Within DFT-r2SCAN, CaMg3Ag in Cmmm is found to have a real part of the dielectric function at 633 nm of -18 and an imaginary relative permittivity (2nk) at 633 nm of 11. Within DFT-r2SCAN, a (111) slab of Ba2YbReO6 in Fm-3m (top layer Yb, then BaO3 and, on the other side, top layer BaO3, then Re) is found to have an average surface energy of 1.25 J m-2 and a mean direction-averaged surface stress (tensile positive) of 1.2 N/m. Within rev-vdW-DF2, a sheet of GeBiGaTe4 in R3m (1 layer) is found to have an average nearest-neighbour interatomic distance of 2.926 Å, a z_max − z_min of the atomic positions of 10.66 Å and a lattice parameter a of 4.201 Å. Ba2Nb4O7 in I4/mmm was studied in DFT-PBEsol, where its ρ equals 6.82 g/cm^3, its signed distance to the hull of all other phases (positive above) equals 59 meV per atom and its D(EF) equals 0.28 per eV per atom. Sc2MnIn in P4/mmm was studied in DFT-r2SCAN, where its principal component of the electric field gradient at the scandium site equals 0.07 ×10²¹ V/m², its quadrupole asymmetry parameter for scandium equals 0.00, its absolute value of eQV_zz/h at the scandium nucleus equals 0.378 MHz, its highest Sc NQR frequency equals 0.081 MHz, its principal component of the electric field gradient at the manganese site equals 3.04 ×10²¹ V/m² and its quadrupole asymmetry parameter for manganese equals 0.00. Within r²SCAN+rVV10, BiC3N3H6S6 in P-1 is found to have a principal component of the electric field gradient at the bismuth site of 4.13 ×10²¹ V/m², a quadrupole asymmetry parameter for bismuth of 0.81, an absolute value of eQV_zz/h at the bismuth nucleus of 42.1 MHz and a highest Bi NQR frequency of 6.64 MHz. Within r²SCAN+rVV10, Cd2SnBr6 in C2/m is found to have a Cd–Br nearest-neighbor distance of 2.77 Å and a Sn–Br nearest-neighbor distance of 2.97 Å. Within r²SCAN+U, Ba2VF6 in P21/c is found to have an average on-site plus induced spin moment μs per V of 3 μ_B. PdSBr in C2/m (+3% isotropic strain within the (001) plane) was studied in vdW-DF-cx, where its volume equals 22.6 Å³/atom. PdCuZn in I4mm was studied in DFT-r2SCAN, where its E_f equals -0.30 eV/atom. Within r²SCAN+rVV10, Ba3Mo2O7 in I4/mmm is found to have a net magnetic moment μ of 0.00 Bohr magnetons per atom. Within r²SCAN + spin-orbit coupling, Lu2CCl2 in R-3m (remark: The undoped crystal's own electrons and holes change the coefficient by 10 μV/K or more up to 10¹⁹ per cm³ at 900 K, and the second set's often at heavier doping and lower temperature too. Those values hang on the gap, and on giving electrons and holes the same relaxation time. r2SCAN usually makes a gap too narrow. HSE06 gives these bands a gap of 1.68 eV) is found to have an intrinsic S at 600 K of -683 μV K⁻¹ and an intrinsic S at 900 K of -447 μV K⁻¹. SrCa4Co2N4 in P4/ncc was studied in DFT-r2SCAN, where its distance to the convex hull equals 0.0 meV per atom, its energy of cohesion equals 4.36 eV/atom and its ρ equals 3.48 g/cm^3. Within DFT-r2SCAN, Pt2In2Ga in Immm (remark: metallic, and in good metals electrons carry most of the heat) is found to have a Pugh's ratio B/G of 3.05, a compressional wave velocity of 3.91 km s⁻¹, a vt of 1.87 km s⁻¹, a vm of 2.10 km s⁻¹, a Debye temp. of 236 K and a minimum phonon thermal conductivity of 0.60 W/(m·K). Within rev-vdW-DF2, a two-dimensional crystal of Ni2SnTe2 (parallel-stacked bilayer, Te on top of Te) is found to have a density of states within about 0.2 eV of the Fermi energy of 0.645 states/eV per atom. Within r²SCAN+U, Ni2Ga2O5 in Cm is found to have an E_f of -1.69 eV/atom. Within DFT-PBEsol, Cu2ZrS3 in Cc is found to have an E_f of -0.81 eV/atom. Within DFT-r2SCAN, Tl2BeSnF6 in P1 is found to have an effective mass of electrons at an angle of 12° to the crystallographic a axis of 0.65 m_e, a me* at 19° from [01−1] of 1.2 m_e and a me* at 16° from [011] of 3.4 m_e. InSnBi in I4mm was studied in RPA@r²SCAN (remark: doubtful: it includes the strain energy of another functional's geometry), where its E_f equals 0.10 eV/atom. In4GeO8 in C2/m was studied in DFT-PBEsol, where its lowest optical-branch frequency at the BZ center (negative for an imaginary mode) equals 50.79 cm^-1, its relative permittivity εr (electronic contribution, averaged over directions) equals 4.745 and its static refractive index n(0) averaged over directions equals 2.178. Pb2SnO6 in P4_2/mnm was studied in DFT-HSE06, where its calculated lowest direct bandgap equals 1.00 eV, its ρ equals 8.78 g/cm^3 and its signed distance to the hull of all other phases (positive above) equals 12 meV per atom. Within DFT-r2SCAN, Zr4C2Te in R-3m is found to have a volume of 18.0 Å³/atom. Experimentally, ZrPd (Cm) has a formation enthalpy of -122.6 kJ/mol (high-temperature mixing calorimetry at 1400 K). Within SCAN, CrB-type ZrPd is found to have an E_f of -0.79 eV/atom. KLi2NpBr6 in R3 was studied in r²SCAN+U, where its K 3p PDOS per atom integrated over occupied states equals 6.0, its centroid of the occupied K 3p PDOS (E_VBM = 0) equals -12.88 eV, its Np 6d PDOS per atom integrated over occupied states equals 1.7, its Np 5f PDOS per atom integrated over occupied states equals 4.2, its centroid of the occupied Np 5f PDOS (E_VBM = 0) equals -0.29 eV and its Br 4p PDOS per atom integrated over occupied states equals 5.5. Within r²SCAN+rVV10 shifted to the HSE06 gap, ZrSnF6 in P2/c is found to have a static refractive index n(0) of 1.75, an ε_inf of 3.06, a refractive index at 589 nm of 1.78, a long-wavelength refractive-index anisotropy of 0.052, a birefringence Δn at 589 nm of 0.062 and a constringence of 34. Ag4AuGa in Amm2 was studied in DFT-r2SCAN, where its Ga 4p PDOS per atom integrated over occupied states equals 2.5 and its centroid of the occupied Ga 4p PDOS (EF = 0) equals -3.53 eV. Within DFT-HSE06, K5H3F2 in C2/m is found to have a calculated lowest direct bandgap of 5.21 eV and a calculated band gap with SOC of 5.02 eV. P21/m ZrS3(001) on I-42d CuAlS2(110), fit 2 was studied in r²SCAN+rVV10, where its W_sep equals 0.167 J m-2, its shortest nearest-neighbour distance across the interface equals 2.56 Å and its dipole-induced potential shift at the interface equals -0.659 eV. Hf2SnSSe5 in Cm was studied in HSE06+D3(BJ), where its electron band mass equals 0.35 m_e. ScTi2W in P4/mmm was studied in DFT-r2SCAN, where its plasma frequency equals 3.75 eV, its rms band velocity at the Fermi level equals 3.41 ×10⁵ m/s, its ρ0 × λ equals 12.2 ×10⁻¹⁶ Ω m², its minimum plasma energy ħω_p equals 3.25 eV, its ωp,max equals 3.98 eV and its resistivity scaling figure of merit ρλ for the best axis equals 10.7 ×10⁻¹⁶ Ω m². tavorite LiV(PO4)F was studied in r²SCAN+U and HSE06, where its frequency of the highest polar LO mode equals 1197 cm^-1. Within DFT-r2SCAN, a (110) slab of pyrite-type RhO2 (10.2-Å-thick slab) is found to have a surface energy of 1.96 J m-2.